NbAuAl (space group I4mm)
functional: PBEsol+DMFT
electronic heat capacity coefficient γ: 5.382 mJ/(mol K²)

Au2SbF8 (space group C2/m)
functional: r2SCAN+rVV10
energy above hull: 72 meV/atom
cohesive energy: 3.29 eV/atom
states at Fermi level: 0.06 per eV per atom
unenhanced Sommerfeld coefficient: 1.5 mJ/(mol K²)
density: 7.10 g/cm³
formation energy with spin-orbit coupling: -1.697 eV/atom

ordered BaIn0.5Al3.5 (space group P-4m2)
functional: r2SCAN
energy above hull: 11 meV/atom
cohesive energy: 3.46 eV/atom
states at Fermi level: 0.22 per eV per atom
unenhanced Sommerfeld coefficient: 2.55 mJ/(mol K²)
density: 3.93 g/cm³

Dy4Rh7Ge6 (space group Im-3m)
functional: r2SCAN
vibrational entropy (50 K): 56 J/(mol K)
vibrational entropy (100 K): 199 J/(mol K)
vibrational entropy (200 K): 434 J/(mol K)
vibrational entropy (298 K): 590 J/(mol K)
vibrational entropy (600 K): 877 J/(mol K)
vibrational entropy (1000 K): 1093 J/(mol K)

Ca3YAl8 (space group P3m1)
functional: r2SCAN
energy above hull: 25 meV/atom
cohesive energy: 3.65 eV/atom
states at Fermi level: 0.50 per eV per atom
unenhanced Sommerfeld coefficient: 14.2 mJ/(mol K²)
density: 2.81 g/cm³

La5PtZn2 (space group Pbam)
functional: r2SCAN
energy above hull: 58 meV/atom
cohesive energy: 4.00 eV/atom
states at Fermi level: 0.90 per eV per atom
unenhanced Sommerfeld coefficient: 17.04 mJ/(mol K²)
density: 7.30 g/cm³
formation energy with spin-orbit coupling: -0.459 eV/atom

amorphous 92.5TiO2-7.5Ta2O5 (mol%)
functional: r2SCAN+rVV10
remark: a learned potential made the glass
vibrational entropy at 300 K: 2.09 k_B per atom
zero-point energy: 74.4 meV/atom

Mo3P (space group Pm-3n)
functional: PBEsol+DMFT
electronic heat capacity coefficient γ: 5.792 mJ/(mol K²)
expt.: Mo3P (I-42m): Sommerfeld coefficient 10.32 mJ/(mol K²) (by heat capacity, on a polycrystal)